olivine-type NaTmGeO₄ by DFT-r2SCAN → high-frequency dielectric constant 3.07, ionic permittivity 5.15, refractive index 1.75, Δn 0.040, reflectance in the transparent region below the gap 0.075, electronic polarizability α_e 9.12 Å³ per formula unit
Ce2CdO2Se2 (P42/nmc) by r2SCAN+U and HSE06 → high-frequency dielectric constant 5.80, ionic permittivity 18.3, refractive index 2.41, Δn 0.081, reflectance in the transparent region below the gap 0.171, electronic polarizability α_e 22.4 Å³ per formula unit
Ni2(O3)(SO4) (Pmn21) by DFT-HSE06 → high-frequency dielectric constant 3.43, refractive index 1.85, Δn 0.143, reflectance in the transparent region below the gap 0.089, electronic polarizability α_e 11.1 Å³ per formula unit
yttrium niobium oxide Y₅Nb₂O₁₂ (C2/m) by r2SCAN and HSE06 → high-frequency dielectric constant 4.74, ionic permittivity 12.6, refractive index 2.18, Δn 0.571, reflectance in the transparent region below the gap 0.137, electronic polarizability α_e 33.8 Å³ per formula unit
hafnium zirconate (HfZrO₄) (Cmmm) by DFT-r2SCAN → high-frequency dielectric constant 4.52, ionic permittivity 25.4, refractive index 2.13, Δn 0.132, reflectance in the transparent region below the gap 0.130, electronic polarizability α_e 9.83 Å³ per formula unit
indium tantalum oxide InTa₃O₉ (P2₁/m) by DFT-r2SCAN (remark: has imaginary modes) → high-frequency dielectric constant 5.10, refractive index 2.26, Δn 0.077, reflectance in the transparent region below the gap 0.149, electronic polarizability α_e 21.6 Å³ per formula unit, maximum polar-mode LO frequency ω_LO 945 cm⁻¹
Ta2FePtSn2 (I-42d) by DFT-r2SCAN → high-frequency dielectric constant 19.4, ionic permittivity 11.6, refractive index 4.40, Δn 0.032, reflectance in the transparent region below the gap 0.397, electronic polarizability α_e 23.1 Å³ per formula unit
GeSi₂As₃ (C2/m) by r2SCAN and r2SCAN+rVV10 → high-frequency dielectric constant 10.2, ionic permittivity 0.66, refractive index 3.20, Δn 0.462, reflectance in the transparent region below the gap 0.274, electronic polarizability α_e 25.1 Å³ per formula unit
stillwellite-type PrGeBO5 (P31) by DFT-r2SCAN → high-frequency dielectric constant 3.43, ionic permittivity 7.01, refractive index 1.85, Δn 0.049, reflectance in the transparent region below the gap 0.089, electronic polarizability α_e 10.2 Å³ per formula unit
columbite-type zinc metavanadate by DFT-HSE06 → high-frequency dielectric constant 5.75, refractive index 2.40, Δn 0.198, reflectance in the transparent region below the gap 0.169, electronic polarizability α_e 13.2 Å³ per formula unit
PSe (P2₁/c) by DFT-HSE06 → high-frequency dielectric constant 5.84, refractive index 2.42, Δn 0.495, reflectance in the transparent region below the gap 0.172, electronic polarizability α_e 7.77 Å³ per formula unit
zinc titanium niobium oxide ZnTiNb₂O₈ (P2) by DFT-r2SCAN → high-frequency dielectric constant 5.79, ionic permittivity 95.3, refractive index 2.41, Δn 0.242, reflectance in the transparent region below the gap 0.170, electronic polarizability α_e 19.4 Å³ per formula unit
lanthanum iridium oxide La₆IrO₁₂ (R-3) by r2SCAN and HSE06 → high-frequency dielectric constant 4.61, ionic permittivity 17.5, refractive index 2.15, Δn 0.079, reflectance in the transparent region below the gap 0.133, electronic polarizability α_e 39.7 Å³ per formula unit
cadmium beryllium telluride CdBeTe₂ (I-42d) by DFT-HSE06 → high-frequency dielectric constant 7.10, refractive index 2.66, Δn 0.079, reflectance in the transparent region below the gap 0.206, electronic polarizability α_e 17.8 Å³ per formula unit
calcium titanium tantalum oxide Ca₂TiTaO₆ (C2/m) by DFT-HSE06 → high-frequency dielectric constant 4.53, refractive index 2.13, Δn 0.085, reflectance in the transparent region below the gap 0.130, electronic polarizability α_e 15.5 Å³ per formula unit
spinel CdCr2O4 (Fd-3m), on the r2SCAN+D3 structure by DFT-HSE06 (remark: on the structure from r²SCAN+D3) → high-frequency dielectric constant 4.45 [observed: electronic permittivity = 4.6 (cubic spinel, single crystal, infrared reflectivity fit)]